r2SCAN+rVV10 run on C30H26F8N4O2 [P-1] finished: hole mass 8° off [011] = 5.5 mₑ, hole mass 7° off the bc-plane normal = 16 mₑ, hole mass 4° off [01−1] = 36 mₑ
r2SCAN shifted to the HSE06 gap run on Rb2H7P3O9 [P-1] finished: absorption threshold for vertical transitions at α = 1 μm⁻¹ = 8.21 eV, computed optical absorption onset relative to E_g = 0.09 eV, absorption threshold for vertical transitions at α = 10 μm⁻¹ = 8.52 eV, direct contribution to the absorption coefficient at 589 nm = 0.00 per μm, ideal solar cell efficiency for a 0.5 μm thick absorber with direct absorption only = 0.0 %
r²SCAN run on Ba3MgNp2O9 [P-3m1] finished: effective mass of holes in the a–b plane = 4.1 mₑ, hole effective mass along [001] = 4.6 mₑ
r2SCAN+rVV10 run on P63/mmc V2AlC(0001) on P-3m1 BaMg2Sb2(0001), fit 2 (remark: this method failed a lab check: work of separation) finished: ideal work of separation (W_sep) = 2.16 J m-2
r2SCAN shifted to the HSE06 gap run on Sr2BN2H [Pnma] finished: index of refraction for a-polarized light (589 nm) = 2.00, n (E ∥ b, λ = 589 nm) = 1.89, n_c(589 nm) = 2.07
r²SCAN run on Ga2O3 [R-3] finished: electron effective mass m_n* (density of states) = 0.27 mₑ, electron effective density of states (Nc) at 300 K = 3.5e+18 cm^-3, spacing of the two lowest CBs = 3.76 eV, hole effective mass m_h* = 2.7 mₑ, hole DOS mass m_dh = 8.9 mₑ, N_v at 300 K = 6.6e+20 cm^-3
r²SCAN run on W3FeB4 [Pmm2] finished: stiffness coefficient c11 = 586 GPa, stiffness coefficient c12 = 201 GPa, stiffness coefficient c13 = 192 GPa, stiffness coefficient c22 = 533 GPa, stiffness coefficient c23 = 222 GPa, stiffness coefficient c33 = 548 GPa
r2SCAN with HSE06's shift run on amorphous Hf0.31Si0.25Al0.22Y0.22O1.78 (remark: a learned potential made the glass) finished: computed Tauc bandgap E_g = 5.907 eV, n at 633 nm = 1.849
r²SCAN run on LiLaGe2 [Pnma] finished: volume per atom = 22 Å^3/atom; vs measured: volume = 21.35 Å³/atom (200 K, diffraction)
r²SCAN run on Ba2Ta2O7 [Cmcm] (remark: without LO-TO splitting) finished: highest Γ-point phonon frequency = 866 cm⁻¹
Eliashberg theory (on r2SCAN's linear response, with PBEsol's spin-orbit correction) run on Na8Sn3 [R-3m] finished: Sommerfeld coefficient γ (r2SCAN, SOC-corrected where applicable) = 8.99 mJ/(mol K²), anisotropic Eliashberg T_c (r2SCAN, with any spin-orbit correction) = 0.0 K, r2SCAN electron-phonon coupling constant λ including any spin-orbit correction = 0.24, isotropic Eliashberg T_c (r2SCAN, SOC-corrected where applicable) = 0.0 K, electron–phonon coupling constant times mean square phonon energy = 29.1 meV², Allen-Dynes logarithmic average frequency ω_ln (r2SCAN, any SOC correction included) = 7.6 meV
r²SCAN run on GeP7 [P21/c] finished: stiffness coefficient c11 = 160 GPa, stiffness coefficient c12 = 5.2 GPa, stiffness coefficient c13 = 7.3 GPa, stiffness coefficient c22 = 45.4 GPa, stiffness coefficient c23 = 14.3 GPa, stiffness coefficient c33 = 49.9 GPa
r2SCAN+rVV10 run on film of Cmmm BiTi8O7(010) on Cmcm NiB(110) finished: ideal work of separation (W_sep) = 2.72 J m-2, shortest interatomic distance across the interface = 2.62 Å, work function of BiTi8O7 minus that of NiB = -1.68 eV
r²SCAN run on Ca3Ag6Sn5 [Immm] finished: average Bader charge of Ca = 1.41 e, average Bader charge of Ag = -0.43 e, average Bader charge of Sn = -0.33 e
r²SCAN run on Fe2PtAl [P4/mmm] finished: μ_0M = 1.20 T, P(E_F) = -51 %
r²SCAN run on Ti3O3N2 [Cm] finished: root-mean-square displacement of Ti along one axis at 0 K = 0.039 Å, root-mean-square displacement of O along one axis at 0 K = 0.057 Å, root-mean-square displacement of N along one axis at 0 K = 0.051 Å